DFT results

1. Y$_{3}$PdAl$_{2}$ (P4/mmm): r²SCAN heat of formation -0.59 eV/atom
2. cubic antiperovskite Ca$_{3}$SnO: r²SCAN+rVV10 (remark: doubtful: it includes the strain energy of another functional's geometry) heat of formation -1.84 eV/atom
3. Al2SnTe (I-42d): r²SCAN+rVV10 heat of formation -0.14 eV/atom
4. ordered Sn$_{0.5}$Ge$_{0.25}$Si$_{0.25}$ (I$\bar{4}$2d): r²SCAN heat of formation 0.09 eV/atom
5. Ca$_{3}$Pt$_{2}$Au (Cmmm): r²SCAN heat of formation -0.91 eV/atom
6. SnBrF (P2$_{1}$): r²SCAN heat of formation -1.62 eV/atom
7. cobalt disilicide (I4/mcm): OFR2 heat of formation -0.30 eV/atom [expt.: CoSi2 (Fm-3m): formation enthalpy = -98.7 kJ/mol (powder, 298 K, Knudsen effusion mass spectrometry)]
8. TiWSi$_{4}$ (F222): HSE06 heat of formation -0.45 eV/atom
9. SrMg$_{9}$Ir$_{2}$ (I4$_{1}$/amd): r²SCAN heat of formation -0.24 eV/atom
10. HfCu$_{2}$Au (Pmmn): r²SCAN heat of formation -0.29 eV/atom
11. Ba3Ga2O6 (I4/mmm): LDA (remark: doubtful: it includes the strain energy of another functional's geometry) heat of formation -2.70 eV/atom
12. RuSi (Immm): MACE-MPA-0 (machine-learned potential) heat of formation -0.55 eV/atom [expt.: RuSi (phase not stated): formation enthalpy = -84.5 kJ/mol (298 K)]